We ran GGA-PBEsol on CdZnSeTe (space group P3m1) and found that its minimum optical phonon frequency ω_min at the Γ point (imaginary modes negative) is 35.05 cm^-1, its coefficient of linear expansion at 300 K averaged over the three principal axes is 6.067 ppm/K, its α_⊥c(300 K) is 8.318 ppm/K, its CTE ∥ c at 300 K is 1.566 ppm/K, its average Grüneisen parameter at 300 K is 0.608 and its isobaric heat capacity C_p at T = 300 K is 96.84 J/(mol K).
Measurements on Ru (P63/mmc) find a linear thermal expansion coefficient of 6.7 10⁻⁶/K (polycrystal, 273 to 373 K), a linear thermal expansion coefficient of 6.7 10⁻⁶/K (hcp, in the basal plane, 300 K), a linear thermal expansion coefficient of 8.8 10⁻⁶/K (hexagonal, along c, 323 K) and a heat capacity of 23.3 J/(mol K) (cph, 273 K). When hexagonal close-packed elemental ruthenium (Ru) is calculated with DFT-LDA, the minimum optical phonon frequency ω_min at the Γ point (imaginary modes negative) is 198.9 cm^-1, the coefficient of linear expansion at 300 K averaged over the three principal axes is 5.533 ppm/K, the α_⊥c(300 K) is 4.999 ppm/K, the CTE ∥ c at 300 K is 6.601 ppm/K, the average Grüneisen parameter at 300 K is 2.073 and the isobaric heat capacity C_p at T = 300 K is 23.71 J/(mol K).
We ran r2SCAN, harmonic on Pt2CuAl (space group I4/mmm) and found that its upper-to-lower edge frequency ratio of the lowest phonon band gap (r2SCAN, 1 if no gap) is 1.15, its phonon zero-point energy computed with the r2SCAN functional is 31.1 meV atom⁻¹ and its entropy of lattice vibrations at 298 K at the r2SCAN level is 136.8 J/(mol K).
In the lab, ZrO2 (baddeleyite, P21/c) at ambient pressure shows a heat capacity of 56.1 J/(mol K) (298 K) and a standard entropy of 12.12 cal/(mol K) (298.15 K). In the lab, ZrO2 (monoclinic (baddeleyite), P21/c) at ambient pressure shows a linear thermal expansion coefficient of 8 10⁻⁶/K (293 to 1353 K). When monoclinic ZrO2 (space group P21/c) (at 12 GPa) is calculated with PET-OMAD-S (machine-learned potential), the minimum optical phonon frequency ω_min at the Γ point (imaginary modes negative) is 183.4 cm^-1, the coefficient of linear expansion at 300 K averaged over the three principal axes is 2.840 ppm/K, the average Grüneisen parameter at 300 K is 0.453, the isobaric heat capacity C_p at T = 300 K is 54.69 J/(mol K) and the standard entropy at 298.15 K is 46.83 J/(mol K).
In experiments on Ag (Fm-3m), the linear thermal expansion coefficient is 20 10⁻⁶/K (273 to 373 K), the Grüneisen parameter is 2.4 (fcc, 298 K, from expansion, compressibility and heat capacity), the heat capacity is 25.5 J/(mol K) (293 K) and the standard entropy is 42.55 J/(mol K) (native silver, 298 K). We ran GGA-PBEsol on metallic silver (Ag) (space group Fm-3m) and found that its coefficient of linear expansion at 300 K averaged over the three principal axes is 16.81 ppm/K, its average Grüneisen parameter at 300 K is 2.447, its isobaric heat capacity C_p at T = 300 K is 25.32 J/(mol K) and its standard entropy at 298.15 K is 41.26 J/(mol K).
When Ga3AlAs4 (space group R3m) is calculated with GGA-PBEsol, the standard entropy at 298.15 K is 251.84 J/(mol K).
In the lab, YPO4 (I41/amd) shows a linear thermal expansion coefficient of 6.2 10⁻⁶/K (zircon, 293 to 1273 K, dilatometer), a linear thermal expansion coefficient of 5.4 10⁻⁶/K (xenotime, high-temperature XRD), a linear thermal expansion coefficient of 6 10⁻⁶/K (zircon, along c, 293 to 1293 K, high-temperature XRD), a heat capacity of 99.24 J/(mol K) (298.15 K, experimental value quoted from Gavrichev et al. 2010) and a standard entropy of 93.84 J/(mol K) (298.15 K, experimental value quoted from Gavrichev et al. 2010). When xenotime yttrium(III) phosphate (YPO4) is calculated with PET-OMAD-S (machine-learned potential), the coefficient of linear expansion at 300 K averaged over the three principal axes is 4.663 ppm/K, the α_⊥c(300 K) is 4.238 ppm/K, the CTE ∥ c at 300 K is 5.514 ppm/K, the average Grüneisen parameter at 300 K is 0.825, the isobaric heat capacity C_p at T = 300 K is 101.22 J/(mol K) and the standard entropy at 298.15 K is 94.56 J/(mol K).
Experimentally, Na2S (Fm-3m) has a heat capacity of 82.8 J/(mol K) (298 K) and a standard entropy of 96.2 J/(mol K) (298.15 K). When cubic sodium monosulfide (Na2S) is calculated with GGA-PBE, the minimum optical phonon frequency ω_min at the Γ point (imaginary modes negative) is 183.2 cm^-1, the coefficient of linear expansion at 300 K averaged over the three principal axes is 27.02 ppm/K, the average Grüneisen parameter at 300 K is 1.376, the isobaric heat capacity C_p at T = 300 K is 73.11 J/(mol K) and the standard entropy at 298.15 K is 97.68 J/(mol K).
Experiment gives ScAl3 (Pm-3m) a linear thermal expansion coefficient of 16 10⁻⁶/K (polycrystal, 298 to 1173 K, push-rod dilatometry). We ran GGA-PBE on L12 ScAl3 (space group Pm-3m) and found that its minimum optical phonon frequency ω_min at the Γ point (imaginary modes negative) is 230.3 cm^-1, its coefficient of linear expansion at 300 K averaged over the three principal axes is 13.37 ppm/K, its average Grüneisen parameter at 300 K is 1.608, its isobaric heat capacity C_p at T = 300 K is 91.96 J/(mol K) and its standard entropy at 298.15 K is 96.44 J/(mol K).
When Rh2BeH2 (space group P4/mmm) is calculated with PBEsol, harmonic, the harmonic lattice entropy at 298 K from PBEsol phonons is 84.0 J/(mol K), the lowest phonon frequency at cell-doubling q-points (PBEsol, negative if imaginary) is 31 cm^-1, the ω_max(Γ) (PBEsol, no NAC) is 1151 cm^-1, the PBEsol mean phonon frequency ⟨ω⟩ is 526 cm^-1, the phonon zero-point energy (ZPE) with the PBEsol functional is 97.8 meV atom⁻¹ and the ω_upper/ω_lower for the first phonon band gap (PBEsol, 1 if none) is 1.61.
When Ti3RuOs2 (space group P-3m1) is calculated with GGA-PBEsol, the coefficient of linear expansion at 300 K averaged over the three principal axes is 5.798 ppm/K, the average Grüneisen parameter at 300 K is 1.694, the isobaric heat capacity C_p at T = 300 K is 138.12 J/(mol K) and the standard entropy at 298.15 K is 162.12 J/(mol K).
In the lab, MnO2 (β, P42/mnm) shows a heat capacity of 54 J/(mol K) (298 K). When manganese(IV) oxide (MnO2) (space group Pbca) is calculated with r2SCAN+U, quasi-harmonic to first order, at constant pressure, with the electrons' part, if any, the isobaric heat capacity Cp at 300 K from r2SCAN with a Hubbard U correction is 52.5 J/(mol K).
We ran GGA-PBEsol on ZrTaC2 (space group P4/mmm) and found that its standard entropy at 298.15 K is 73.48 J/(mol K).
We ran PBEsol, harmonic on Li2CuSb (space group F-43m) (element: Sb) and found that its ω_upper/ω_lower for the first phonon band gap (PBEsol, 1 if none) is 1.55, its phonon zero-point energy (ZPE) with the PBEsol functional is 39.3 meV atom⁻¹, its harmonic lattice entropy at 298 K from PBEsol phonons is 121.6 J/(mol K), its PBEsol antimony phonon band center is 114 cm^-1, its PBEsol average force constant of antimony is 115 N/m and its Sb RMS thermal displacement per Cartesian direction at 0 K from PBEsol is 0.0386 Å.
When Co2ZrSi2 (space group Fmmm) is calculated with GGA-PBEsol, the coefficient of linear expansion at 300 K averaged over the three principal axes is 7.344 ppm/K, the average Grüneisen parameter at 300 K is 1.624, the isobaric heat capacity C_p at T = 300 K is 108.65 J/(mol K) and the standard entropy at 298.15 K is 111.75 J/(mol K).
When Mg2Co5SiB2 (space group P4/mbm) is calculated with PBEsol, quasi-harmonic to first order, at constant pressure, with the electrons' part, if any, the C_p at 300 K (PBEsol) is 209 J/(mol K).